First-principles data

r²SCAN predicts that CaIrZnSi₂ (I4̄m2) has a principal EFG component Vzz at the Ca site of -0.48 ×10²¹ V/m², an electric field gradient asymmetry η at the calcium nucleus of 0.00, a Ca quadrupolar coupling magnitude of 0.472 MHz, a max. NQR freq. (Ca) of 0.101 MHz, a principal EFG component Vzz at the Zn site of 0.70 ×10²¹ V/m² and an electric field gradient asymmetry η at the zinc nucleus of 0.00.
LDA gives D022 VNi3 (I4/mmm) an atomic volume of 10.5 A^3/atom. As measured, it has a volume of 11.31 Å³/atom (diffraction).
r²SCAN predicts that Mg₁₄ZnSi (Amm2) has a spectral width of the hyperbolic regime of 0.00 eV and an average interband ε₂ between 800 and 2500 nm of 87.
PBEsol predicts that ErCrCoSi₂ (P4/nmm) has a ρ of 7.58 g/cm³, an energy relative to the most stable decomposition products of 57 meV/atom and a D(EF) of 0.43 per eV per atom.
r²SCAN predicts that MgPt₁₅Zn₄ (P4/mmm) has a 5d orbital population per Pt atom (occupied states) of 9.0, an occupied Pt 5d band centre relative to EF of -3.35 eV, a 3d orbital population per Zn atom (occupied states) of 10 and an occupied Zn 3d band centre relative to EF of -7.14 eV.
HSE06 predicts that AgBi₂VO₆ (R3) has a clamped-ion dielectric permittivity ε(∞) of 6.20, an index of refraction (n) of 2.49, a birefringence Δn of 0.303, a reflectance in the transparent region below the gap of 0.182 and an electronic polarizability volume of 21.2 Å³ per formula unit.
BEEF-vdW gives YNiSi₃ (Cmmm) a longitudinal elastic wave velocity of 7.07 km/s, a transverse speed of sound of 4.27 km/s and a Debye temp. of 552 K. In the lab, it shows a Debye temperature of 466 K (orthorhombic Cmmm, single crystal, calorimetric, thermal relaxation calorimetry).
HSE06 predicts that AgNi8CuSn2 (P3m1) has an atomic volume of 12.6 A^3/atom.